Calculated properties

Ba2 Bi1 In1 S5 (space group Cmc2_1, No. 36), start: r²SCAN by GW (G₀W₀@r²SCAN) → theoretical bandgap 2.59 eV; vs experiment: band gap = 1.55 eV (UV-vis-NIR optical absorption)
Te1 Ti2 (space group P6_3/mmc, No. 194) by LDA (VWN) → theoretical bandgap 0.00 eV
F6 Na2 Sn1 (space group P4_2/mnm, No. 136) by HSE06 → theoretical bandgap 7.67 eV
Ta2AuAl (space group I4/mmm) by GW (G₀W₀@PBEsol) → theoretical bandgap 0.00 eV
In6 Ni3 Te1 (space group Fmm2, No. 42) by r2SCAN → theoretical bandgap 0.00 eV
TaS2 (space group Ama2) by r²SCAN+rVV10 (remark: without spin-orbit coupling) → theoretical bandgap 0.07 eV
HfNbAu (space group P4/nmm), (100) surface, 5.1 Å film by r2SCAN → theoretical bandgap 0.00 eV
Fe1 Mn2 Pd9 (space group P-3m1, No. 164) by PBEsol → theoretical bandgap 0.00 eV
K1 O7 P2 Y1 (space group P2_1/c, No. 14) by HSE06 → theoretical bandgap 6.91 eV
Al1 As1 In2 P2 (space group P3m1, No. 156), -4.5% biaxial strain parallel to (0001) by M06 → theoretical bandgap 2.16 eV
Ni0.75Fe0.25WO4 (space group P2/c, No. 13), substitutionally disordered alloy by HSE06 → theoretical bandgap 2.05 eV
ordered SiS0.5Se1.5 (space group Cm, No. 8) by HSE06+D3 → theoretical bandgap 3.18 eV
ordered AlAs0.5P0.5 (space group P3m1, No. 156) by HSE06 → theoretical bandgap 2.40 eV
As4 Ge1 S8 (space group F-43m, No. 216) by HSE06 → theoretical bandgap 1.46 eV
Cu1 Ir2 Sc3 (space group P4/mmm, No. 123) by HISS → theoretical bandgap 0.00 eV
Mo1 Ti4(110) slab (space group I4/m, No. 87), 10.1 Å slab by HSE06 → theoretical bandgap 0.00 eV